Simulation summary

1. Mn2TiGe in Fm-3m, (110) surface: r²SCAN+rVV10 surface energy 1.77 J/m2
2. ZnCd2Se2S in No. 36, Mg interstitial: r²SCAN+rVV10 (remark: with one Cd atom pushed out of its site, with the framework broken) binding energy of one added Mg atom -1.08 eV
3. Al3CrLa2 in No. 194: r²SCAN+SOC orbital moments (spins along c, Cr) -0.036 μB, orbital moments (spins along a, La) -0.002 μB, orbital moments (spins along a, Cr) -0.025 μB
4. Pt2K3S4 in No. 63: r²SCAN+rVV10 net magnetic moment 0.11 μB/atom
5. CsHTe3 in P21: DFT-r2SCAN formation energy -0.40 eV/atom
6. wurtzite BeO, uniaxial strain ∥ [1-100]: +2%: SG4 volume 6.9 Å³/atom; vs experiment: unstrained BeO (P63mc): volume = 6.90 Å³/atom (diffraction)
7. TaMnZn2O6 in No. 1: r²SCAN+U bulk modulus 179 GPa
8. Cu2CdSnTe4 in I-42m, electrons: r²SCAN+SOC (remark: The undoped crystal's own electrons and holes change the coefficient by 10 μV/K or more up to 10¹⁹ per cm³ at 300 K, up to 10¹⁹ at 600 K and up to 10²⁰ at 900 K, and the second set's often at heavier doping and lower temperature too. Those values hang on the gap, and on giving electrons and holes the same relaxation time. r2SCAN usually makes a gap too narrow. HSE06 gives these bands a gap of 0.51 eV) Seebeck coefficient at 900 K (doping 1e+18 per cm³) -44 μV/K, Seebeck coefficient at 900 K (doping 1e+19 per cm³) -65 μV/K, Seebeck coefficient at 900 K (doping 1e+20 per cm³) -127 μV/K, Seebeck coefficient at 900 K (doping 1e+21 per cm³) -58 μV/K
9. Cr2CeKO8 in No. 164: r²SCAN+U mean Bader basin volume (K) 20.4 Å³, mean Bader basin volume (Ce) 19.2 Å³, mean Bader basin volume (Cr) 7.3 Å³, mean Bader basin volume (O) 19.1 Å³
10. HfRh2Ba3O9 in No. 164: DFT-r2SCAN net magnetic moment 0.13 μB/atom
11. Nb3B2 in P4/mbm, Ge substituting for Nb (6-fold site), 1 in 18: r²SCAN+D3(BJ)-ATM density of states within about 0.4 eV of the Fermi level 0.319 states/eV per atom
12. olivine-type SnMg2S4: DFT-r2SCAN r2SCAN gap without the coupling 2.67 eV; vs experiment: band gap = 2.05 eV (orthorhombic, approximate)